Computed values

Experimentally, Al (Fm-3m) at ambient pressure has a volume of 16.41 Å³/atom (diffraction). fcc Al (external pressure of 10 GPa) was studied in DFT-PBEsol, where its volume equals 15 Å³ per atom.

Ba3PH3 [R-3c] was studied in DFT (r2SCAN), where its volume equals 26 Å³ per atom.

Within DFT (r2SCAN), Na3MnPO [P4/nmm] is found to have a volume of 17 Å³ per atom.

Within DFT-PBE, TiHfCP [P4/mmm] is found to have a volume of 14 Å³ per atom.

Li2(H2PO4)2·H2O [P1] was studied in r²SCAN+D4, where its volume equals 9 Å³ per atom.

Within DFT-PBEsol, ordered BaMg2Sb0.5As1.5 [Cm] is found to have a volume of 28 Å³ per atom.

Within PET-OMAD-S (machine-learned potential), YTlSe2 [R-3m] is found to have a volume of 28 Å³ per atom.

Within DFT (r2SCAN), TiFeCo2 [Fm-3m] is found to have a volume of 12 Å³ per atom.